At the GFN1-xTB (tight binding) level, InGaN2 (P3m1) shows a softest optical mode frequency at q = 0 (negative if unstable) of 78.71 cm⁻¹.
According to PBE, Ca2ZnN2 (#139) (pressurized to 16 GPa) has a softest optical mode frequency at q = 0 (negative if unstable) of 155.2 cm⁻¹.
According to PBEsol, CuAu-ordered Ga0.5Al0.5N (#115) has a softest optical mode frequency at q = 0 (negative if unstable) of 252.3 cm⁻¹, a relative permittivity ε_r (electronic contribution, averaged over directions) of 5.210, a n_∞ (orientational average) of 2.283 and a linear birefringence (e-ray index minus o-ray index) of -0.006. In experiments on Ga0.5Al0.5N (alloy, P63mc), the electronic permittivity is 4.4 (film, in the basal plane, infrared ellipsometry).
At the PBEsol level, half-Heusler HfNiSn (biaxial ε_∥ = +2.4%, (001) plane) shows a softest optical mode frequency at q = 0 (negative if unstable) of 154.0 cm⁻¹, a κ_l,avg (300 K) of 14.30 W/(m·K), a lattice contribution to the thermal conductivity normal to the c axis at 300 K of 13.28 W/(m·K), a κ_L,c(300 K) of 16.35 W/(m·K) and a Tr(κ_L)/3 at 300 K with zero isotopic mass variance of 14.86 W/(m·K). Experiment gives unstrained HfNiSn (F-43m) a thermal conductivity of 6.7 W/(m K) (300 K).